DFT results

Task: estimate the GW (G₀W₀@PBEsol) result for AsB2Sb (P-4m2).
Answer: theoretical band gap 1.27 eV

Q: What does HSE06 give for Br5SrTl3 (P41)?
A: The theoretical band gap is 3.92 eV.

When BeGeN2 (Pmc21) is measured, the band gap is 4.9 eV (powder, diffuse reflectance).
Q: What does r²SCAN give for BeGeN2 (P-4m2)?
A: The theoretical band gap is 3.70 eV.

Measurements on MgO3Ti (R-3) find a band gap of 3.7 eV (298 K).
Q: What does HSE06 give for lithium niobate-type MgO3Ti?
A: The theoretical band gap is 5.17 eV.

Q: What does HSE06 give for CITh (C2/m)?
A: The theoretical band gap is 0.00 eV.

Q: What does HSE06 give for MgCd3Se4 (P-43m)?
A: The theoretical band gap is 2.04 eV.

Q: What does r2SCAN+rVV10 give for Hf2LuRu3Si3 (Ama2)?
A: The theoretical band gap is 0.00 eV.

Task: estimate the r²SCAN result for Ge2HfNb2 (P4/mbm).
Answer: theoretical band gap 0.00 eV

Experiment gives K2O9Ti4 (C2/m) a band gap of 3.54 eV (optical absorption edge).
Task: estimate the HSE06 result for K2O9Ti4 (C2/m).
Answer: theoretical band gap 4.81 eV

Task: estimate the r²SCAN result for AlB2 (P6/mmm).
Answer: theoretical band gap 0.00 eV

Task: estimate the GW (G₀W₀@PBE) result for AlAs2B (P3m1).
Answer: theoretical band gap 0.78 eV

Task: estimate the r²SCAN result for CLaRu (P4/nmm).
Answer: theoretical band gap 0.00 eV

Experiment gives GaSb (F-43m) a band gap of 0.7 eV (sphalerite).
Task: estimate the LDA result for zinc-blende GaSb (F-43m).
Answer: theoretical band gap 0.00 eV

Q: What does HSE06@PBE give for ordered Ga0.5Al0.5Sb (P-4m2)?
A: The theoretical band gap is 1.00 eV.

Experiment gives unstrained CSi (6H, P63mc) a band gap of 3.02 eV (indirect).
Q: What does r²SCAN give for 6H-CSi (+1.5% [0001] uniaxial strain)?
A: The theoretical band gap is 2.33 eV.

When Cu3VO4 (I-42m) is measured, the optical gap is 1.17 eV (roughly, at an unstated temperature, by diffuse reflectance, on a powder).
Task: estimate the DD-r2SCANH with spin-orbit coupling result for Cu3VO4 (I-42m).
Answer: theoretical band gap 1.32 eV

Q: What does RPBE give for Al2CNNb4 (P-3m1)?
A: The theoretical band gap is 0.00 eV.

Task: estimate the PBE result for AlKTe2 (I4/mcm).
Answer: theoretical band gap 1.72 eV

In experiments on CeO2 (Fm-3m), the band gap is 3.2 eV (bulk).
Q: What does HSE06 give for ceria (CeO2) (Fm-3m)?
A: The theoretical band gap is 3.71 eV.

Task: estimate the HSE06 result for BrIn2P (P-6m2).
Answer: theoretical band gap 1.08 eV

Q: What does PBEsol give for C2TiVZr (R3m) (using the TiTaVC2 cell parameters)?
A: The theoretical band gap is 0.00 eV.

Task: estimate the HSE06 result for ordered Bi2Te1.5Se1.5 (P-3m1).
Answer: theoretical band gap 0.76 eV

Task: estimate the DD-r2SCANH with spin-orbit coupling result for CaCuI3 (C2/m).
Answer: theoretical band gap 4.18 eV

Q: What does r2SCAN+U give for Fe3Li2NbO8 (Cc)?
A: The theoretical band gap is 1.89 eV.